## ordered EuI0.5Br1.5 (P6_3mc, hexagonal)
r2SCAN+rVV10 results
volume: 37.1 Å³ per atom

## Al1.75As0.25O3 (R-3c, rhombohedral), substitutionally disordered alloy
r²SCAN results
volume: 9.0 Å³ per atom

## gamma-O5Ti3 (C2/c, monoclinic)
PBEsol results
volume: 10.5 Å³ per atom
measured: volume 10.68 Å³/atom (300 K, diffraction)

## Al2Ga2PSb3 (Fmm2, orthorhombic)
PBEsol results
volume: 26.4 Å³ per atom

## Gd2Fe3Ni7 intermetallic (R3m, rhombohedral)
r²SCAN results
volume: 13.7 Å³ per atom

## V8Ir intermetallic (I4/mmm, tetragonal)
r2SCAN+SOC results
volume: 13.2 Å³ per atom

## Cs2SrF4 (I4/mmm), at 2 GPa
PBEsol results
volume: 22.2 Å³ per atom

## cobalt nickel silicide CoNi3Si8 (Pm-3m, cubic)
PBEsol results
volume: 12.8 Å³ per atom